First-principles data

As measured, RuO2 (P42/mnm) has a formation enthalpy of -305.1 kJ/mol (298 K, Kubaschewski thermochemical tables). With r²SCAN+rVV10, we obtain for RuO2 in P42/mnm a formation energy of -1.24 eV/atom. With r²SCAN+rVV10, we obtain for ThFr₂I₄Br₂ in No. 139 a formation energy of -1.77 eV/atom. Experimentally, CuS (P63/mmc) has a formation enthalpy of -53.1 kJ/mol (298 K). With r2SCAN meta-GGA, we obtain for CuS in No. 216 a formation energy of -0.28 eV/atom. With r2SCAN meta-GGA, we obtain for LaB₂C₂ in No. 127 a formation energy of -0.53 eV/atom. With DFT (PBEsol), we obtain for RuScSb in No. 216 a formation energy of -0.52 eV/atom. Calculations on NaGeH₂O in No. 166 with r²SCAN+rVV10 yield a formation energy of -0.80 eV/atom. Calculations on CaLiC₂N in No. 12 with DFT (PBEsol) yield a formation energy of -0.45 eV/atom. Calculations on Be₂Ni₃Mg in No. 123 with r2SCAN meta-GGA yield a formation energy of -0.31 eV/atom. Calculations on Cu3SnS4 in I-42m with r2SCAN meta-GGA yield a formation energy of -0.44 eV/atom. Experiment gives TiSi (orthorhombic, Pnma) a formation enthalpy of -39.2 kcal/mol. Calculations on TiSi in No. 225 with SevenNet-0 (machine-learned potential) yield a formation energy of -0.48 eV/atom. Calculations on TlSbB₂O₆ in No. 40 with r2SCAN meta-GGA yield a formation energy of -1.96 eV/atom. Calculations on GaPtY in No. 62 with r2SCAN meta-GGA yield a formation energy of -1.20 eV/atom. With r2SCAN meta-GGA, we obtain for CoNiSi in P-62m a formation energy of -0.36 eV/atom. With r²SCAN+rVV10, we obtain for Pb₂SrAs₂ in No. 166 a formation energy of -0.68 eV/atom. With DFT-LDA, we obtain for half-Heusler SnPtMg a formation energy of -0.70 eV/atom. Calculations on CrRb₂F₆ in No. 225 with DFT (PBE) yield a formation energy of -2.75 eV/atom. Calculations on Ru₃Nb₂Ti in No. 123 with DFT (PBEsol) yield a formation energy of -0.37 eV/atom. With r2SCAN meta-GGA, we obtain for CuAgO₂ in No. 12 a formation energy of -0.48 eV/atom. With PET-MAD-S 1.6 (machine-learned potential), we obtain for AgIr₂W in No. 123 a formation energy of -0.01 eV/atom. In experiments on AlFeCo2 (alloy, Pm-3m), the formation enthalpy is -90 kJ/mol (298 K, high-temperature direct synthesis calorimetry). Calculations on AlFeCo₂ in No. 225 with r2SCAN meta-GGA yield a formation energy of -0.39 eV/atom. With DFT (PBEsol), we obtain for Hg₂Au₄MgPr₂ in No. 166 a formation energy of -0.61 eV/atom. Calculations on RhB3S3 in Cm with r2SCAN meta-GGA yield a formation energy of -0.35 eV/atom. With r2SCAN meta-GGA, we obtain for PtRhAs in No. 62 a formation energy of -0.28 eV/atom. Calculations on double perovskite OsYBa₂O₆ with r²SCAN+rVV10 yield a formation energy of -2.84 eV/atom. As measured, KSCN (Pbcm) has a formation enthalpy of -200.2 kJ/mol (298 K). Calculations on KSCN in Pm with r2SCAN meta-GGA yield a formation energy of -0.49 eV/atom. With DFT (PBEsol), we obtain for LiCa in Pm-3m a formation energy of 0.01 eV/atom. With r²SCAN+rVV10, we obtain for Ba₅Te₂O₁₁ in No. 12 a formation energy of -2.47 eV/atom. In experiments on ZnSiP2 (I-42d), the formation enthalpy is -123.9 kJ/mol. Calculations on chalcopyrite-type ZnSiP₂ with r²SCAN+rVV10 yield a formation energy of -0.40 eV/atom. With r²SCAN+U, we obtain for AlCo₂LiO₄ in No. 7 a formation energy of -2.12 eV/atom. With r2SCAN meta-GGA, we obtain for ThAl₂SrO₆ in No. 123 a formation energy of -3.56 eV/atom. With DFT (PBEsol), we obtain for Ru₂ThP₂ in No. 139 a formation energy of -1.07 eV/atom. Calculations on Ba₂NCl in No. 166 with SCAN (remark: doubtful: it includes the strain energy of another functional's geometry) yield a formation energy of -1.62 eV/atom.